Simulation summary

When Cu3TaS2Te2 [Cmm2] is calculated with r²SCAN, the average linear thermal expansion coefficient at 300 K is 13.83 ppm/K, the heat-capacity-weighted average of the mode Grüneisen parameters at 300 K is 0.978, the Cp at 300 K is 188.96 J/(mol K) and the entropy at 298.15 K is 285.12 J/(mol K). When cubic K2SiH6 [Fm-3m] is calculated with r²SCAN (remark: doubtful), the average linear thermal expansion coefficient at 300 K is 36.97 ppm/K, the heat-capacity-weighted average of the mode Grüneisen parameters at 300 K is 1.600, the Cp at 300 K is 108.54 J/(mol K) and the entropy at 298.15 K is 124.47 J/(mol K). We ran r²SCAN on Mg3BeP2N6 [P1] and found that its average linear thermal expansion coefficient at 300 K is 4.774 ppm/K, its heat-capacity-weighted average of the mode Grüneisen parameters at 300 K is 1.025, its Cp at 300 K is 180.7 J/(mol K) and its entropy at 298.15 K is 130.4 J/(mol K). We ran PBEsol on Zr4PN3 [Pm-3m] and found that its average linear thermal expansion coefficient at 300 K is 10.19 ppm/K, its heat-capacity-weighted average of the mode Grüneisen parameters at 300 K is 2.526, its Cp at 300 K is 173.20 J/(mol K) and its entropy at 298.15 K is 189.44 J/(mol K). When Ti4NiPt3Ge4 [P-43m] is calculated with r²SCAN, the average linear thermal expansion coefficient at 300 K is 7.170 ppm/K, the heat-capacity-weighted average of the mode Grüneisen parameters at 300 K is 1.571, the Cp at 300 K is 278.5 J/(mol K) and the entropy at 298.15 K is 349.9 J/(mol K). We ran PBEsol on Nb3Au [Pm-3n] and found that its average linear thermal expansion coefficient at 300 K is 7.534 ppm/K, its heat-capacity-weighted average of the mode Grüneisen parameters at 300 K is 1.909, its Cp at 300 K is 100.56 J/(mol K) and its entropy at 298.15 K is 149.84 J/(mol K). In experiments on NbAs (I41md), the heat capacity is 46.08 J/(mol K) (Weyl semimetal phase, single crystal, 300 K, thermal relaxation calorimetry). We ran r²SCAN on NbAs [I41md] and found that its average linear thermal expansion coefficient at 300 K is 6.353 ppm/K, its heat-capacity-weighted average of the mode Grüneisen parameters at 300 K is 1.504, its Cp at 300 K is 46.16 J/(mol K) and its entropy at 298.15 K is 54.78 J/(mol K). When RuSn [Pm-3m] is calculated with r²SCAN, the average linear thermal expansion coefficient at 300 K is 9.584 ppm/K, the heat-capacity-weighted average of the mode Grüneisen parameters at 300 K is 2.279, the Cp at 300 K is 48.98 J/(mol K) and the entropy at 298.15 K is 69.02 J/(mol K). When ordered CuGaSe0.5S1.5 [C2] is calculated with PBEsol, the average linear thermal expansion coefficient at 300 K is 7.512 ppm/K, the heat-capacity-weighted average of the mode Grüneisen parameters at 300 K is 0.944, the Cp at 300 K is 91.40 J/(mol K) and the entropy at 298.15 K is 124.44 J/(mol K). When SiGe3O8 [C2] is calculated with PBEsol, the average linear thermal expansion coefficient at 300 K is 14.99 ppm/K, the heat-capacity-weighted average of the mode Grüneisen parameters at 300 K is 0.410, the Cp at 300 K is 206.6 J/(mol K) and the entropy at 298.15 K is 227.5 J/(mol K). In the lab, LiH (Fm-3m) shows a linear thermal expansion coefficient of 35.2 10⁻⁶/K (NaCl type, 293 K, true coefficient, dilatometry), a heat capacity of 27.96 J/(mol K) (298 K) and a standard entropy of 20.01 J/(mol K) (298 K). When LiH [Fm-3m] is calculated with PET-OMAD-S (machine-learned potential) (remark: doubtful), the average linear thermal expansion coefficient at 300 K is 11.06 ppm/K, the heat-capacity-weighted average of the mode Grüneisen parameters at 300 K is 0.444, the Cp at 300 K is 27.56 J/(mol K) and the entropy at 298.15 K is 18.630 J/(mol K). Experimentally, AlAs (F-43m) has a linear thermal expansion coefficient of 5.2 10⁻⁶/K (300 K) and a Grüneisen parameter of 0.66 (high-temperature value, thermal expansion). Experimentally, AlAs (cubic, F-43m) has a heat capacity of 45.8 J/(mol K) (300 K) and a standard entropy of 60.2 J/(mol K) (298 K). When wurtzite AlAs [P63mc] is calculated with r²SCAN, the average linear thermal expansion coefficient at 300 K is 4.168 ppm/K, the heat-capacity-weighted average of the mode Grüneisen parameters at 300 K is 0.600, the Cp at 300 K is 44.00 J/(mol K) and the entropy at 298.15 K is 53.36 J/(mol K).